monoclinic manganese iron bromide MnFe₂Br₈ (C2/m) / HSE06 / calculated minimum direct band gap: 2.60 eV
orthorhombic PbGa₂GeS₆ (Fdd2) / r2SCAN+rVV10 / calculated minimum direct band gap: 1.75 eV; vs expt.: band gap 2.37 eV
cubic calcium tin oxide Ca₆SnO₈ (Fm3̄m) / HSE06 / calculated minimum direct band gap: 4.92 eV / calculated band gap with SOC: 4.90 eV / calculated Eg^dir (with SOC): 4.90 eV
triclinic Li₂SeO₃ (P1̄) / r2SCAN+rVV10 / calculated minimum direct band gap: 5.01 eV
monoclinic NaSbS₂ (C2/m) / HSE06 / calculated minimum direct band gap: 0.87 eV / calculated band gap with SOC: 0.85 eV / calculated Eg^dir (with SOC): 0.85 eV; vs expt.: NaSbS2 (C2/c): optical gap 1.73 eV (at room temperature, by diffuse reflectance, on a powder); NaSbS2 (alloy, Fm-3m): smallest direct gap 2.0 eV (film, optical absorption)
chromite (FeCr₂O₄) / HSE06+D3 (remark: D3 may have made this false) / calculated minimum direct band gap: 3.02 eV; vs expt.: FeCr2O4 (Fddd): band gap 2.5 eV (single crystal, 10 K, optical conductivity onset from reflectivity)
trigonal cesium rubidium zirconium chloride CsRbZrCl₆ (P3̄1c) / r2SCAN+rVV10 / calculated minimum direct band gap: 4.15 eV
monoclinic CaNiAs₂O₇ (P2₁/c) / r2SCAN+U / calculated minimum direct band gap: 3.70 eV
Mn4HTe2Br3 (P3m1) / HSE06 / calculated minimum direct band gap: 2.49 eV
UTiNb2O10 (Fddd) / r2SCAN / calculated minimum direct band gap: 2.55 eV
C12H8N2O4Zn (Fdd2) / HSE06 / calculated minimum direct band gap: 4.74 eV / calculated band gap with SOC: 4.73 eV
monoclinic thallium samarium neptunium sulfide Tl₂Sm₂NpS₆ (C2/m) / r2SCAN+rVV10 (remark: 4f levels left out) / calculated minimum direct band gap: 1.36 eV / calculated band gap with SOC: 1.21 eV
tetragonal lithium strontium zirconium oxide Li₂SrZrO₄ (I4̄2m) / HSE06 / calculated minimum direct band gap: 6.69 eV / calculated band gap with SOC: 6.03 eV
monoclinic potassium neodymium telluride KNd₃Te₈ (P2₁/c) / r2SCAN+rVV10 (remark: 4f levels left out) / calculated minimum direct band gap: 0.61 eV / calculated band gap with SOC: 0.36 eV / calculated Eg^dir (with SOC): 0.37 eV
X2-Er2SiO5 (C2/c) / HSE06 (remark: 4f levels left out) / calculated minimum direct band gap: 6.45 eV
monoclinic cesium sodium thallium bromide Cs₂NaTl₃Br₆ (C2/m) / HSE06 / calculated minimum direct band gap: 4.02 eV / calculated band gap with SOC: 3.70 eV / calculated Eg^dir (with SOC): 3.81 eV
AlSbO4 (Pna21) / HSE06 / calculated minimum direct band gap: 3.96 eV
NaSn4(PO4)3 (R3c) / HSE06 / calculated minimum direct band gap: 4.85 eV / calculated band gap with SOC: 4.77 eV / calculated Eg^dir (with SOC): 4.78 eV
AgBF4 (Pnma) / GW (G0W0@r2SCAN) / calculated minimum direct band gap: 7.53 eV / Z(VBM): 0.83 / renormalisation factor Z at the conduction-band minimum: 0.88 / calculated band gap with SOC: 7.41 eV / calculated Eg^dir (with SOC): 7.41 eV
monoclinic Pb₃VBr₂Cl₆ (C2/m) / HSE06 / calculated minimum direct band gap: 2.59 eV / calculated band gap with SOC: 2.29 eV
tetragonal AgPbOBr (P4/nmm) / GW (G0W0@r2SCAN) / calculated minimum direct band gap: 1.52 eV / Z(VBM): 0.74 / renormalisation factor Z at the conduction-band minimum: 0.80
rhombohedral Ba₂ZnTeO₆ (R3̄m) / HSE06 / calculated minimum direct band gap: 3.90 eV / calculated band gap with SOC: 3.85 eV / calculated Eg^dir (with SOC): 3.89 eV; vs expt.: band gap 3.52 eV (12-layer polytype, powder, UV-visible absorption)
orthorhombic silver chromium fluoride AgCrF₄ (Cmmm) / HSE06 / calculated minimum direct band gap: 3.86 eV
rhombohedral potassium lead iridium oxide K₃PbIrO₆ (R3̄c) / HSE06 / calculated minimum direct band gap: 1.67 eV